DFT results

r²SCAN+rVV10 gives CuBe2AlTe4 (space group I-42m) a net magnetization of 0.00 Bohr magnetons per atom.
r²SCAN+SOC predicts that electrons in Ho2O2Se (space group P-3m1) has a thermoelectric power at 300 K and a carrier density of 1e+18 cm⁻³ of -492 μV K⁻¹, a thermoelectric power at 300 K and a carrier density of 1e+19 cm⁻³ of -296 μV K⁻¹, a thermoelectric power at 300 K and a carrier density of 1e+20 cm⁻³ of -124 μV K⁻¹ and a thermoelectric power at 300 K and a carrier density of 1e+21 cm⁻³ of -38 μV K⁻¹.
r2SCAN meta-GGA gives Ba<sub>4</sub>AgF<sub>10</sub> (barium silver fluoride) (space group R-3m) a calculated minimum vertical gap between the valence and conduction bands of 0.31 eV.
r2SCAN meta-GGA predicts that AgTiF6 (space group P-1) has a vibrational contribution to the free energy at 50 K of 50 meV/atom, a vibrational contribution to the free energy at 100 K of 47 meV/atom, a vibrational contribution to the free energy at 200 K of 33 meV/atom, a vibrational contribution to the free energy at 298 K of 10 meV/atom, a vibrational contribution to the free energy at 600 K of -100 meV/atom and a vibrational contribution to the free energy at 1000 K of -304 meV/atom.
rSCAN predicts that CdRhNiTl intermetallic (space group F-43m) has a calculated E<sub>gap</sub> of 0.00 eV.
r²SCAN with HSE06 band edges gives strontium on the calcium site in ordered Sr<sub>0.5</sub>Ca<sub>0.5</sub>F<sub>2</sub> (space group R-3m) (in the growth regime where the defect forms most readily) a formation energy with the Fermi level at midgap of 0.01 eV.
DFT (PBEsol) predicts that Nb<sub>4</sub>Ag<sub>3</sub> intermetallic (space group P6/mmm) has a lowest optical phonon frequency at Γ (imaginary shown as negative) of 85.59 cm⁻¹.
r2SCAN meta-GGA predicts that NiZn<sub>8</sub> intermetallic (space group I4/mmm) has an ε<sub>1</sub> at 633 nm of -19 and an absorptive part ε<sub>2</sub> of the complex permittivity for 633 nm light of 20.
r2SCAN meta-GGA predicts that Sc<sub>2</sub>HfNi intermetallic (space group Cmcm) has an average volume per atom of 20.0 Å³/atom.
r²SCAN+rVV10 predicts that LiIrCl<sub>6</sub> (lithium iridium chloride) (space group C2) has a distance between the nearest iridium and chlorine atoms of 2.30 Å and a distance between the nearest lithium and chlorine atoms of 2.45 Å.
G0W0 with the Bethe-Salpeter equation (from r²SCAN) predicts that beta-lithium phosphate (space group Pmn2<sub>1</sub>) (remark: estimated for the indirect exciton, with the direct one at 8.72 eV) has a calculated optical bandgap at the G0W0/BSE level of 8.59 eV. Experiment gives Li3PO4 (Pnma) an optical gap of 8.37 eV (single crystal, 78 K, optical absorption edge at K = 100 cm-1).
r²SCAN+SOC predicts that orthorhombic Sr₂MgBiP (space group Cmc2₁) (remark: The undoped crystal's own electrons and holes change the coefficient by 10 μV/K or more up to 10¹⁸ per cm³ at 900 K, and the second set's often at heavier doping and lower temperature too. Those values hang on the gap, and on giving electrons and holes the same relaxation time. r2SCAN usually makes a gap too narrow. HSE06 gives these bands a gap of 0.95 eV) has an intrinsic electron or hole concentration at 600 K of 9.2e+15 cm⁻³ and an intrinsic electron or hole concentration at 900 K of 2.6e+17 cm⁻³.
r2SCAN meta-GGA predicts that SrMnCoP2 (space group I-4m2) has an optical absorption per unit volume of a small spherical particle in water between 400 and 700 nm of 18 μm²/μm³ and an optical absorption per unit volume of a small spherical particle in water between 700 and 1350 nm of 6.9 μm²/μm³.
r²SCAN+U predicts that a (011) slab of Zn<sub>2</sub>Ni<sub>11</sub>O<sub>13</sub> (zinc nickel oxide) (space group Immm) has an E<sub>vac</sub> − E<sub>VBM</sub> of 4.62 eV.
r2SCAN meta-GGA gives Mg<sub>2</sub>MnB<sub>6</sub> (magnesium manganese boride) (space group Pbam) (remark: metallic, and in good metals electrons carry most of the heat) a B/G of 1.11, a v<sub>l</sub> of 10.6 km s⁻¹, a transverse speed of sound of 6.78 km s⁻¹, a mean sound velocity v<sub>m</sub> of 7.45 km s⁻¹, a Debye temperature θ<sub>D</sub> of 1069 K and a lower limit of lattice thermal conductivity of 3.1 W m⁻¹ K⁻¹.
r²SCAN+rVV10 predicts that amorphous In70Sn25Ge5 oxide (remark: a learned potential made the glass) has a harmonic specific heat at 100 K of 0.165 kJ/(kg K), a harmonic specific heat at 150 K of 0.238 kJ/(kg K), a harmonic specific heat at 200 K of 0.295 kJ/(kg K), a harmonic specific heat at 250 K of 0.337 kJ/(kg K), a harmonic specific heat at 300 K of 0.367 kJ/(kg K) and a harmonic specific heat at 400 K of 0.405 kJ/(kg K).